Task: estimate the r2SCAN+U result for rutile MoO2.
Answer: volume at 300 K 11.65 Å³/atom, density at 300 K 6.08 g/cm³, static bulk modulus 242 GPa, bulk modulus at 0 K 236 GPa, bulk modulus at 300 K 235 GPa and heat capacity at constant pressure at 300 K 57.9 J/(mol K)
Experiment gives MoO2 (P42/mnm) a volume of 11.02 Å³/atom (diffraction). Experiment gives MoO2 (P21/c) a density of 6.47 g/cm³ (given as specific gravity) and a heat capacity of 56 J/(mol K) (298 K).